First-principles data

Q: What does WC give for zinc-blende ZnSe [F-43m] (+1% uniaxial strain along [001])?
A: The theoretical lowest direct bandgap is 1.164 eV.
In experiments on unstrained ZnSe (F-43m), the band gap is 2.69 eV (direct).

Task: estimate the r²SCAN+U result for Fe4O5 [Cmcm, #63].
Answer: mass density 5.55 g cm⁻³ and energy relative to competing phases 67 meV atom⁻¹

Q: What does r²SCAN+U give for Tl2MnPdCl6 [C2]?
A: The mass density is 5.26 g cm⁻³ and the energy relative to competing phases is 19 meV atom⁻¹.

Task: estimate the r²SCAN result for KCuFeS2 [I-4m2, #119].
Answer: theoretical E_gap 0.22 eV

Task: estimate the r²SCAN result for B2 HfRh.
Answer: total magnetic moment per atom 0.00 μ_B/atom

Q: What does r²SCAN give for RbRuO3 [R-3]?
A: The formation energy is -1.36 eV per atom.

Q: What does PBE give for PrSmMg2Ag4 [P4/mmm, #123]?
A: The mass density is 7.01 g cm⁻³, the energy relative to competing phases is 3 meV atom⁻¹ and the DOS at E_F is 1.04 per eV per atom.

Task: estimate the HSEsol result for ScGe2SbS5 [P3m1, #156].
Answer: theoretical lowest direct bandgap 1.084 eV

Q: What does r²SCAN+rVV10 give for half-Heusler TiIrAs?
A: The theoretical smallest direct gap is 1.18 eV.

Q: What does PBEsol give for palladium(II) sulfide [P42/mmc, #131]?
A: The volume per atom is 18.5 Å³/atom.
As measured, PdS (P42/m) has a volume of 17.08 Å³/atom (diffraction).

Task: estimate the r²SCAN+D4 result for GaGeBr5 [P-1].
Answer: theoretical smallest direct gap 3.39 eV

Q: What does r²SCAN give for V2FePt3 [C2/m, #12]?
A: The volume per atom is 14.2 Å³/atom.

Q: What does r²SCAN give for CeLu2WO6 [R3, #146]?
A: The theoretical E_gap is 1.13 eV.

Q: What does r²SCAN give for Ti2AlB6 [P6/mmm, #191]?
A: The total magnetic moment per atom is 0.00 μ_B/atom.

Q: What does PBE give for K2RuN2 [I4/mmm]?
A: The volume per atom is 22.1 Å³/atom.

Q: What does PBEsol give for Ti3Tc2Ag7 [P4/mmm, #123]?
A: The total magnetic moment per atom is 0.00 μ_B/atom.